{"formula": "SrMnBi2", "sg": "I4/mmm", "xc": "r2SCAN+rVV10", "permittivity at 633 nm (ε1)": 5.1, "permittivity at 633 nm (ε2)": 8.1}
{"formula": "La12YSn3", "sg": "P4/mmm", "xc": "r²SCAN", "magnetic moment [μB per atom]": 0.00}
{"formula": "BaLaAgS3", "sg": "Cmcm", "case": "-3% uniaxial deformation along [001]", "xc": "r²SCAN", "theoretical smallest direct gap [eV]": 2.418}
{"formula": "tetragonal TmAgTe2", "measured": "a = 7.083, c = 4.53 Å (polycrystal, powder XRD), density 7.78 g/cm³ (tetragonal, AgGdTe2 type, X-ray)", "xc": "GGA-PBEsol", "lattice constant a [Å]": 6.970, "lattice constant c [Å]": 4.621, "density [g/cm³]": 7.870, "mean distance to the nearest neighbour [Å]": 2.873}
{"formula": "K2SrBr2Cl2", "sg": "C2/m", "xc": "r2SCAN+rVV10", "energy above hull [meV/atom]": 50, "cohesive energy [eV/atom]": 3.68, "density [g/cm³]": 3.00}
{"formula": "LiF", "measured": "C44 63.64 GPa (NaCl type, single crystal, 298 K, adiabatic)", "xc": "PBE+D3", "elastic constant C33 [GPa]": 132, "elastic constant C44 [GPa]": 64.1, "elastic constant C66 [GPa]": 64.1}
{"formula": "cubic Sc2O3", "sg": "Ia-3", "case": "interstitial Na, in the growth that favours it most", "xc": "r2SCAN with HSE06 band edges", "remark": "further charges may be stable", "formation energy with Fermi level at valence band top (charge +1) [eV]": -1.88, "formation energy with Fermi level at valence band top (charge 0) [eV]": 3.04}
{"formula": "Pb2Sn2S3Se", "sg": "R3m", "xc": "GGA-PBEsol", "remark": "without LO-TO splitting", "highest zone-center phonon [cm⁻¹]": 230}